DFT results

LaIrP in P213
functional: DFT (r2SCAN)
states at the Fermi level: 0.43 per eV per atom

zinc aluminum selenide (ZnAl2Se4) in I-4
functional: hybrid DFT (HSE06)
calculated least direct gap: 3.27 eV
calculated band gap with spin-orbit coupling: 3.14 eV
density: 4.24 g/cm³
energy above competing phases: -17 meV/atom
experiment: band gap 3.52 eV (13 K, optical energy gap), density 4.37 g/cm³ (direct experimental density, not x-ray)

BaSrMgZnN in Pmm2, 2 + 2 superlattice
functional: PET-MAD-S 1.6 (machine-learned potential)
volume: 26 Å³/atom

MoGa2MgS6 in C2/c
functional: DFT (r2SCAN)
largest atomic moment: 1.30 μB
magnetisation: 0.00 T
lead of parallel spins over the best other order: -17.3 meV per magnetic atom

ULiAsN in P4/nmm
functional: DFT (r2SCAN)
magnetisation: 0.18 T
spin polarisation at Fermi level: 98 %

Ba3OSe2 in P-3m1
functional: hybrid DFT (HSE06)
calculated band gap: 2.7 eV

Na2ZnGeO4 in Pc
functional: hybrid DFT (HSE06)
calculated band gap: 4.6 eV

CuFeGe4 in I4/mcm
functional: DFT (r2SCAN)
net magnetic moment: 0.0 μB/atom

TaZrSe4 in P2/m
functional: r2SCAN+rVV10
quadrupole coupling size (Ta): 1119 MHz
highest NQR line (Ta): 237 MHz

Zn6Cr in Fm-3m
functional: DFT (r2SCAN)
nearest neighbours (Cr–Zn): 2.66 Å

In5As4Sb in Imm2
functional: GFN1-xTB (tight binding)
remark: without LO-TO splitting
highest zone-center phonon frequency: 231 cm-1

GaZnRuCo in I-4m2
functional: DFT (r2SCAN)
quadrupole coupling size (Ru): 14.3 MHz
highest NQR line (Ru): 4.28 MHz
field gradient Vzz (Zn): -1.80 ×10²¹ V/m²
field gradient's asymmetry (Zn): 0.00
quadrupole coupling size (Zn): 5.32 MHz
highest NQR line (Zn): 1.60 MHz

scheelite-type samarium vanadate
functional: DFT (r2SCAN)
mean electron effective mass: 3.10 m_e

Ta5Si1.5Ga1.5 in I4/mcm, random alloy
functional: DFT (r2SCAN)
mixing energy: -28.1 meV/atom
interaction parameter: -0.300 eV per shared site
density: 13.46 g/cm³
volume above Vegard's law: 0.1 %

MnNbP in Pnma
functional: DFT (r2SCAN)
rms displacement along one axis at 0 K (Nb): 0.034 Å
rms displacement along one axis at 0 K (Mn): 0.038 Å
rms displacement along one axis at 0 K (P): 0.042 Å

Bi4MgO8 in P-1, electrons
functional: r2SCAN + spin-orbit coupling
remark: The undoped crystal's own electrons and holes change the coefficient by 10 μV/K or more up to 10¹⁸ per cm³ at 900 K, and the second set's often at heavier doping and lower temperature too. Those values hang on the gap, and on giving electrons and holes the same relaxation time. r2SCAN usually makes a gap too narrow. HSE06 gives these bands a gap of 1.68 eV
Seebeck coefficient at 900 K (doping 1e+18 per cm³): -571 μV/K
Seebeck coefficient at 900 K (doping 1e+19 per cm³): -479 μV/K
Seebeck coefficient at 900 K (doping 1e+20 per cm³): -285 μV/K
Seebeck coefficient at 900 K (doping 1e+21 per cm³): -108 μV/K